Al2PAs (P3m1), +2.4% biaxial strain in the (0001) plane / r2SCAN / min. optical phonon freq. at Γ (imag. as negative): 95.86 cm-1 / lattice thermal conductivity at 300 K, averaged over x, y and z: 52.80 W/(m·K) / lattice thermal conductivity perpendicular to the c axis at 300 K: 58.34 W/(m·K) / c-axis κ_lat at 300 K: 41.70 W/(m·K) / mean phonon thermal conductivity κ_ph at 300 K, excluding phonon-isotope scattering: 52.80 W/(m·K)
stibnite Sb2S3 (Pnma) / rev-vdW-DF2 / volume: 24.2 Å^3/atom; vs experimental value: volume 24.25 Å³/atom (diffraction)
trigonal MoMnNaF6 (P-31c) / r2SCAN+U / m_h* along c: 20 mₑ
C26H24N6O8 (P-1) / r2SCAN+rVV10 / hole mass 10° off the (010) normal: 31 mₑ
monoclinic Lu3Ca3As2PS3 (Cm) / HSE06 / E_form: -1.93 eV atom⁻¹
HgNO3I (Pnma), neutral Li interstitial, 48-atom cell, from the pure elements / r2SCAN+D3(BJ) (remark: doubtful: a missing or small moment may come from starting with too little spin, or none) / formation energy E_f: -1.55 eV
monoclinic ZrAg2Sr2S5 (C2/m) / r2SCAN + SOC (remark: The undoped crystal's own electrons and holes change the coefficient by 10 μV/K or more up to 10¹⁸ per cm³ at 600 K and up to 10¹⁹ at 900 K, and the second set's often at heavier doping and lower temperature too. Those values, of which some even have their sign reversed, hang on the gap, and on giving electrons and holes the same relaxation time. r2SCAN usually makes a gap too narrow. HSE06 gives these bands a gap of 1.16 eV) / electrical conductivity per relaxation time σ/τ of the undoped material in its most conductive direction at 300 K: 2.6e-05 ×10¹⁸ per Ω m s / electrical conductivity per relaxation time σ/τ of the undoped material in its most conductive direction at 600 K: 0.027 ×10¹⁸ per Ω m s / electrical conductivity per relaxation time σ/τ of the undoped material in its most conductive direction at 900 K: 0.36 ×10¹⁸ per Ω m s / electrical conductivity divided by relaxation time (undoped, second-best conducting axis, 300 K): 8.7e-06 ×10¹⁸ per Ω m s / electrical conductivity divided by relaxation time (undoped, second-best conducting axis, 600 K): 0.0080 ×10¹⁸ per Ω m s / electrical conductivity divided by relaxation time (undoped, second-best conducting axis, 900 K): 0.092 ×10¹⁸ per Ω m s
(0 1 0) monoclinic CaLi2Br4 surface (C2/m), thickness t = 8.5 Å / HISS / calculated E_gap: 5.88 eV